{"formula": "Li2ZrN2 (P-3m1, Z = 1)", "source": "lab-measured", "unit cell volume": "50.93 Å³, or 10.19 Å³ per atom"}
{"formula": "AgHg3SbO6 (R-3c, hexagonal axes, 66 atoms per cell, 293 K, diffraction)", "source": "lab-measured", "unit cell volume": "1011 Å³, or 15.32 Å³ per atom"}
{"formula": "H2O (P41212, Z = 12, diffraction)", "source": "lab-measured", "unit cell volume": "309.4 Å³, or 8.59 Å³ per atom"}
{"formula": "KNiF3 (cubic, Pm-3m, Z = 1, single crystal, 275 K, X-ray Bond technique)", "source": "lab-measured", "unit cell volume": "64.46 Å³, or 12.89 Å³ per atom"}
{"formula": "SnCCo3 (Pm-3m, Z = 1)", "source": "lab-measured", "unit cell volume": "55.08 Å³, or 11.02 Å³ per atom"}
{"formula": "Co9S8 (D8_9, Fm-3m, Z = 4)", "source": "lab-measured", "unit cell volume": "973.2 Å³, or 14.31 Å³ per atom"}
{"formula": "C4H11O8N9 (P-1, 64 atoms per cell, 173 K, diffraction)", "source": "lab-measured", "unit cell volume": "629.3 Å³, or 9.83 Å³ per atom"}
{"formula": "Rb3ScCl6 (Fm-3m, 40 atoms per cell, 293 K, diffraction)", "source": "lab-measured", "unit cell volume": "1221 Å³, or 30.52 Å³ per atom"}
{"formula": "MnCu2SiS4 (Pmn21, 16 atoms per cell, single crystal, 293 K, single-crystal X-ray diffraction)", "source": "lab-measured", "unit cell volume": "301.1 Å³, or 18.82 Å³ per atom"}
{"formula": "SnMo6S8 (R-3, hexagonal axes, Z = 3, diffraction)", "source": "lab-measured", "unit cell volume": "834.2 Å³, or 18.54 Å³ per atom"}
{"formula": "FePd3 (Cu3Au type, Pm-3m, 4 atoms per cell, X-ray diffraction)", "source": "lab-measured", "unit cell volume": "57.29 Å³, or 14.32 Å³ per atom"}
{"formula": "PuGe3 (cubic, Pm-3m, Z = 1)", "source": "lab-measured", "unit cell volume": "75.31 Å³, or 18.83 Å³ per atom"}